Simulation summary

[r2SCAN with spin–orbit coupling] MnFe₄SiB₂ [I4/mcm]: magnetic anisotropy constant = -0.50 MJ/m³, magnetic anisotropy energy = -0.049 meV per magnetic atom, spin magnetisation = 1.62 T [experimental value: MnFe4SiB2 (alloy, tetragonal Cr5B3 type, I4/mcm): saturation moment per atom = 1.065 μB (5 K, SQUID magnetometry)]
[r2SCAN with spin–orbit coupling] VNi₂Pd [I4/mmm]: magnetic anisotropy constant = 0.10 MJ/m³, magnetic anisotropy energy = 0.031 meV per magnetic atom
[r2SCAN with spin–orbit coupling] Ti₅Co₆Al [Immm]: magnetic anisotropy constant = 0.020 MJ/m³, magnetic anisotropy energy = 0.0032 meV per magnetic atom, magnetic anisotropy field = 0.14 T, magnetic hardness parameter = 0.44, bound on the energy product = 24 kJ/m³, spin magnetisation = 0.36 T
[r2SCAN with spin–orbit coupling] Sr3Rh2O9 [R-3c]: magnetic anisotropy constant = 1.58 MJ/m³, magnetic anisotropy energy = 0.88 meV per magnetic atom
[r2SCAN with spin–orbit coupling] Ti₃VFe₈ [R3m]: magnetic anisotropy constant = 0.082 MJ/m³, magnetic anisotropy energy = 0.0090 meV per magnetic atom, spin magnetisation = 0.93 T
[r2SCAN with spin–orbit coupling] LaCrTeO6 [P-31c]: magnetic anisotropy constant = 0.056 MJ/m³, magnetic anisotropy energy = 0.042 meV per magnetic atom
[r2SCAN with spin–orbit coupling] BaCoRhAs2 [I-4m2]: magnetic anisotropy constant = 0.10 MJ/m³, magnetic anisotropy energy = 0.068 meV per magnetic atom
[r2SCAN with spin–orbit coupling] Mg₂ScCr₃Se₈ [R3̄m]: magnetic anisotropy constant = -0.035 MJ/m³, magnetic anisotropy energy = -0.023 meV per magnetic atom
[r2SCAN with spin–orbit coupling] Sc2MnZn3 [P63/mmc]: magnetic anisotropy constant = 0.19 MJ/m³, magnetic anisotropy energy = 0.12 meV per magnetic atom, magnetic anisotropy field = 1.4 T, magnetic hardness parameter = 1.44, bound on the energy product = 23 kJ/m³, spin magnetisation = 0.34 T
[r2SCAN with spin–orbit coupling] AgCrP₂S₆ (silver chromium thiophosphate) [P2/c]: magnetic anisotropy constant = 0.0030 MJ/m³, magnetic anisotropy energy = 0.0038 meV per magnetic atom
[r2SCAN with spin–orbit coupling] RhPdPt₂ [P4/mmm]: magnetic anisotropy constant = 7.00 MJ/m³, magnetic anisotropy energy = 1.3 meV per magnetic atom, magnetic anisotropy field = 45 T, magnetic hardness parameter = 7.60, bound on the energy product = 30 kJ/m³, spin magnetisation = 0.39 T
[r2SCAN with spin–orbit coupling] NiPd₅Cu₄ [P4/mmm]: magnetic anisotropy constant = 0.18 MJ/m³, magnetic anisotropy energy = 0.15 meV per magnetic atom